Simulation summary

[PBEsol] Ti2CS (P63/mmc), at 10 GPa: computed bandgap energy = 0.00 eV; vs expt.: Ti2CS (MAX phase, P63/mmc) at ambient pressure: band gap 0 eV (a metal, no gap)
[r2SCAN] CsAuZn intermetallic (P4/nmm): density = 7.14 g/cm3, atomisation energy per atom = 2.10 eV per atom, electronic density of states at the Fermi level N(E_F) = 0.34 per eV per atom
[PBEsol] cubic BAs (F-43m), -1.5% biaxial strain in the (001) plane: volume per atom = 13.3 Å3/atom; vs expt.: unstrained BAs (F-43m): volume 13.63 Å³/atom (diffraction)
[PBE] ScNiZn intermetallic (Pnma): modulus of elasticity in shear = 31.7 GPa
[r2SCAN] Na4Ba5W7O28 (sodium barium tungsten oxide) (P-4): net magnetization = 0.00 μB per atom
[PBE] NbN (niobium nitride) (I41md), neutral missing Nb atom, 36-atom cell (remark: doubtful: the moment doesn't fit the electron count, so bands are partly filled on this k-mesh): net spin magnetic moment per cell = 1.14 μ_B, largest atomic spin magnetic moment = 0.082 μ_B
[the learned potential PET-MAD, at its own relaxed structure and not DFT's] Zr2Tc intermetallic (I4/mmm): equilibrium volume predicted by a machine-learned interatomic potential = 20.03 Å3/atom, MLIP formation energy (MLIP-relaxed structures) = -0.388 eV per atom, machine-learned force field energy above the hull of competing phases at MLFF-optimised geometries = -26 meV/atom
[LDA] SnSi2Ge3 (Pmn21), Sb substituting for Ge (next to 4 Si), 8.33% Sb: computed energy gap between occupied and unoccupied states = 0.000 eV